DFT results

## lead monoselenide [R-3c]
r2SCAN+rVV10 results
magnetic moment per atom: 0.00 Bohr magnetons per atom

## MgIn2Te3I2 [P3m1]
r2SCAN+rVV10, averaged at 300 K results
direction-averaged hole mass: 0.61 m_e

## RbIrO3 [Cmcm]
r2SCAN results
magnetic moment per atom: 0.02 Bohr magnetons per atom

## V3B2O8 [C2/m]
PBE results
magnetic moment per atom: 0.00 Bohr magnetons per atom

## Ag2GeS3 [Cc]
HSE06 results
magnetic moment per atom: 0.00 Bohr magnetons per atom

## ScIn3N4 [P3m1]
PBEsol results
lowest optical phonon frequency at Γ (imaginary shown as negative): 65.38 cm-1
Tr(κL)/3 at room temperature: 55.62 W m-1 K-1
κ_lat ⊥ c at room temperature: 66.65 W m-1 K-1
c-axis κ_lat at room temperature: 33.54 W m-1 K-1
mean κ_lat of the monoisotopic crystal at room temperature: 55.93 W m-1 K-1

## ThCl2F2 [C2/m]
r2SCAN+rVV10 results
bulk modulus B0: 31 GPa

## AgVF7 [Imma]
r2SCAN+U results
mass density: 3.45 g cm⁻³
signed distance to the hull of all other phases (positive above): 21 meV per atom

## CrSiTe3 [R-3], sheet, 1 layer
PBE+D3(BJ) results
cleavage energy: 0.43 J/m2

## Li3Zn [P-4m2]
r2SCAN results
V/N: 17.0 Å³/atom

## Heusler NbRu2Al
LDA results
electronic density of states near the Fermi level (within about 0.2 eV): 0.093 states/eV per atom

## Mo2Ru5BeB2 [P4/mbm]
r2SCAN results
V/N: 11.8 Å³/atom

## MnZr2N3 [Immm]
r2SCAN results
mass density: 6.98 g cm⁻³
signed distance to the hull of all other phases (positive above): 65 meV per atom
cohesive energy per atom: 6.28 eV/atom
DOS at EF: 0.28 per eV per atom

## α-elemental magnesium
SevenNet-0 (machine-learned potential) results
V/N: 23.0 Å³/atom
experiment: volume = 23.79 Å³/atom (diffraction)

## Li7O2N [P63/mmc]
r2SCAN results
magnetic moment per atom: 0.00 Bohr magnetons per atom

## In(SH)S [Pmn21]
r2SCAN results
mass density: 3.77 g cm⁻³
signed distance to the hull of all other phases (positive above): 11 meV per atom
cohesive energy per atom: 3.19 eV/atom

## CsPd2F5 [Imma]
r2SCAN+rVV10 results
shear elastic modulus: 12 GPa
elastic modulus: 34 GPa

## YbAuBi [P63mc]
linear response in r2SCAN results
r2SCAN electron-phonon coupling strength: 0.27

## FeCoSi [Pnma]
r2SCAN results
magnetic moment per atom: 1.08 Bohr magnetons per atom

## LuCo2P2 [I4/mmm]
r2SCAN results
largest site-resolved magnetic moment: 0.80 Bohr magnetons
μ_0M_s: 0.00 T
magnitude of the spin polarisation of the Fermi-level density of states: 0.0 %
energy advantage of parallel spin alignment over the best alternative arrangement: -3 meV per magnetic atom

## GaCr4S8 [F-43m]
r2SCAN results
mass density: 3.68 g cm⁻³
signed distance to the hull of all other phases (positive above): 13 meV per atom
cohesive energy per atom: 4.06 eV/atom
DOS at EF: 0.72 per eV per atom

## CoFe(10-10) slab [R-3m], d_slab = 4.3 Å
PBEsol results
magnetic moment per atom: 2.21 Bohr magnetons per atom

## Ti2AsPo2 [R-3m]
r2SCAN+rVV10 results
magnetic moment per atom: 0.00 Bohr magnetons per atom

## TaFe3 [P63/mmc]
r2SCAN results
formation enthalpy: 0.15 eV/atom

## AgAl [P2/m]
PBEsol results
electronic density of states near the Fermi level (within about 0.2 eV): 0.330 states/eV per atom

## BiSbSTe2 [R3m], nanosheet, 1L
PBE+D3(BJ) results
cleavage energy: 0.47 J/m2

## Ba2CrOsO6 [P-3m1]
r2SCAN+U results
mass density: 7.07 g cm⁻³

## KMnZrF7 [Cmcm]
PBE results
magnetic moment per atom: 0.00 Bohr magnetons per atom

## In2S3 [R-3c]
PBEsol, on the structure from r2SCAN+rVV10 results
PBEsol high-frequency dielectric constant: 9.55
experiment: In2S3 (I41/amd): electronic permittivity = 6.5

## YTaB4 [Cmmm]
r2SCAN results
energy width of the hyperbolic regime: 0.00 eV
CIELAB chroma: 2
L* colour parameter: 72
red–green coordinate a*: -2
CIELAB yellow-blue coordinate b*: 0.00
lowest plasma energy Ep over electric-field directions: 2.32 eV

## inverse perovskite Ba3PbO [Pm-3m]
PBEsol, at 300 K with vibrations results
PBEsol volume at room temperature including vibrational effects: 32.28 Å³/atom
experiment: volume = 32.54 Å³/atom (diffraction)

## Hf2Pd [I4/mmm], -0.5% isotropic strain within the (001) plane
r2SCAN results
basal-plane resistivity scaling figure of merit (ρ0λ): 12.05 10⁻¹⁶ Ω m²
c-axis resistivity scaling figure of merit (ρ0λ): 12.07 10⁻¹⁶ Ω m²
E_strained − E_unstrained: 0.715 meV per atom
average in-plane normal stress (+ tensile, − compressive): -0.883 GPa